When Y on Ce's site in CeHf3O8 (space group P-1) is calculated with r2SCAN with HSE06 band edges, the zero-phonon line for electron capture in charge state 0 is 2.99 eV, the d<sub>FC</sub> (electron capture, initial charge state 0) is 0.95 eV, the avg. phonon energy (e⁻ capture at q = 0) is 46 meV, the lower limit on the Huang–Rhys factor for electron capture by a center of charge 0 is 20.3, the classical electron capture barrier for charge state 0 is 1.10 eV and the photoluminescence peak energy for radiative recombination of a conduction-band electron with the defect in charge state 0 is 2.04 eV. We ran r2SCAN with HSE06 band edges on Sr vacancy in SrBiO2Br (space group Cmcm) and found that its zero-phonon line for electron capture in charge state -1 is 3.11 eV, its d<sub>FC</sub> (electron capture, initial charge state -1) is 1.42 eV, its avg. phonon energy (e⁻ capture at q = -1) is 48 meV, its lower limit on the Huang–Rhys factor for electron capture by a center of charge -1 is 29.6, its classical electron capture barrier for charge state -1 is 0.51 eV and its photoluminescence peak energy for radiative recombination of a conduction-band electron with the defect in charge state -1 is 1.70 eV. Measurements on BaMoO4 (I41/a) find a bulk modulus of 56 GPa (scheelite, high-pressure synchrotron powder X-ray diffraction). When scheelite-type BaMoO4 (space group I41/a) is calculated with DFT-HSE06, the Heyd–Scuseria–Ernzerhof (HSE06) bulk modulus B is 59 GPa, the HSE06 shear modulus G is 25 GPa and the Young's modulus calculated with HSE06 is 66 GPa. We ran DFT-PBEsol on Be3Zn3S5Se (space group P3m1) (-2% biaxial strain in the (0001) plane) and found that its volume per atom is 16.6 Å³/atom. When tetragonal AlGa<sub>4</sub>La<sub>5</sub> (space group P4/mmm) is calculated with DFT-r2SCAN, the nearest-neighbour La–Ga distance is 3.26 Å and the nearest-neighbour La–Al distance is 3.30 Å. We ran r2SCAN+U on monoclinic Mn<sub>3</sub>Ag<sub>2</sub>O<sub>8</sub> (space group C2/m) and found that its total magnetic moment per atom is 0.54 Bohr magnetons per atom. We ran r2SCAN+rVV10 on a (1 1 0)-oriented orthorhombic GaLa<sub>3</sub>Te<sub>6</sub> surface (space group Cmc2<sub>1</sub>) and found that its surface energy σ is 0.51 J/m2. When hexagonal CuLiSe (space group P6<sub>3</sub>/mmc) is calculated with vdW-DF3-opt2, the ΔE<sub>f</sub> is -0.61 eV/atom. Experiment gives LaSi2 (I41/amd) a density of 5 g/cm³ (tetragonal, ThSi2 type). We ran DFT-r2SCAN on alpha-ThSi2-type LaSi<sub>2</sub> (space group I4<sub>1</sub>/amd) and found that its rigidity modulus is 42.0 GPa, its Young's modulus is 108 GPa, its Poisson's ratio (μ) is 0.28, its density ρ is 4.94 g/cm^3, its bulk modulus B is 79.9 GPa and its universal anisotropy index A^U is 0.12. When rhombohedral N<sub>5</sub>H<sub>16</sub>RhO<sub>3</sub>Cl<sub>6</sub> (space group R32) is calculated with r2SCAN+rVV10, the mean Bader effective charge Q<sub>B</sub> of Rh is 1.02 e, the mean Bader effective charge Q<sub>B</sub> of O is -0.59 e, the mean Bader effective charge Q<sub>B</sub> of N is -0.75 e, the mean Bader effective charge Q<sub>B</sub> of H is 0.50 e and the mean Bader effective charge Q<sub>B</sub> of Cl is -0.58 e. We ran DFT-r2SCAN on tetragonal ZnPd<sub>3</sub>Ca<sub>4</sub> (space group I4/mcm) and found that its palladium 4d occupation number per atom is 9.7, its E<sub>F</sub>-referenced center of mass of the occupied Pd 4d partial DOS is -3.01 eV, its zinc 3d occupation number per atom is 10 and its E<sub>F</sub>-referenced center of mass of the occupied Zn 3d partial DOS is -7.17 eV. We ran r2SCAN+rVV10 on orthorhombic C<sub>8</sub>H<sub>6</sub>AgF<sub>6</sub>N<sub>4</sub>P (space group Fdd2) and found that its average Bader volume of Ag is 22.9 Å^3, its average Bader volume of C is 8.9 Å^3, its average Bader volume of P is 2.2 Å^3, its average Bader volume of N is 14.2 Å^3, its average Bader volume of H is 5.4 Å^3 and its average Bader volume of F is 14.9 Å^3. When a (0 0 1)-oriented orthorhombic ZrBa<sub>2</sub>F<sub>8</sub> surface (space group Pnma) (F-terminated, with 2 F beneath, from the bulk band edges) is calculated with DFT-r2SCAN, the surface ionization potential is 8.25 eV. We ran DFT-HSE06 on monoclinic Sn<sub>2</sub>HfF<sub>8</sub> (space group C2/m) and found that its calculated band gap energy E<sub>g</sub> of the free-standing monolayer is 5.88 eV. When Sr2PtCu3 (space group Pmm2) is calculated with DFT-r2SCAN, the B<sub>0</sub> is 60 GPa. We ran DFT-r2SCAN on PdPt2Ga6 (space group P-3m1) and found that its orbital-resolved DOS at E<sub>F</sub> for Pd 4d (eV⁻¹ per Pd atom) is 0.19, its orbital-resolved DOS at E<sub>F</sub> for Pt 5d (eV⁻¹ per Pt atom) is 0.22, its orbital-resolved DOS at E<sub>F</sub> for Ga 4s (eV⁻¹ per Ga atom) is 0.070 and its orbital-resolved DOS at E<sub>F</sub> for Ga 4p (eV⁻¹ per Ga atom) is 0.32. When Rb2CeCl4F2 (space group C2/m) is calculated with r2SCAN+rVV10, the volume per atom is 26.2 Å³/atom. When orthorhombic IrMn<sub>3</sub>V<sub>4</sub> (space group Pmmm) is calculated with DFT-r2SCAN, the absolute local spin moment on Ir including SOC is 0.23 Bohr magnetons and the total spin magnetization with SOC is 0.08 μB per formula unit. When orthorhombic GaMn<sub>5</sub>Ti<sub>6</sub> (space group Immm) is calculated with DFT-r2SCAN, the volume per atom is 14.6 Å³/atom. We ran r2SCAN and r2SCAN+rVV10 on rhombohedral Sr<sub>4</sub>TeS<sub>3</sub> (space group R-3m) and found that its highest infrared-active longitudinal optical mode frequency is 275 cm-1. When monoclinic AuGeP (space group C2) is calculated with r2SCAN shifted to the HSE06 gap, the calculated energy difference ΔE (absorption onset minus band gap) is 0.51 eV, the direct-transition absorption onset at α = 10 × 10⁴ cm⁻¹ is 1.29 eV, the α<sub>dir</sub>(589 nm) is 40 per μm and the theoretical maximum power conversion efficiency of a 0.5 μm thick solar cell from direct absorption is 13.8 %. When triclinic Mo<sub>4</sub>Cu<sub>2</sub>O<sub>13</sub> (space group P-1) is calculated with DFT-r2SCAN, the ΔE<sub>f</sub> is -1.80 eV/atom. When orthorhombic InHgPuSb (space group Pmmm) is calculated with r2SCAN+rVV10, the orbital-resolved DOS at E<sub>F</sub> for Pu 6d (eV⁻¹ per Pu atom) is 0.30, the orbital-resolved DOS at E<sub>F</sub> for Pu 5f (eV⁻¹ per Pu atom) is 1.81, the orbital-resolved DOS at E<sub>F</sub> for Hg 5d (eV⁻¹ per Hg atom) is 0.012, the orbital-resolved DOS at E<sub>F</sub> for In 5s (eV⁻¹ per In atom) is 0.030, the orbital-resolved DOS at E<sub>F</sub> for In 5p (eV⁻¹ per In atom) is 0.31 and the orbital-resolved DOS at E<sub>F</sub> for Sb 5s (eV⁻¹ per Sb atom) is 0.019. We ran DFT (LDA) on trigonal SrGe<sub>2</sub>S<sub>3</sub> (space group P-3m1) and found that its calculated band gap E<sub>g</sub> is 0.76 eV.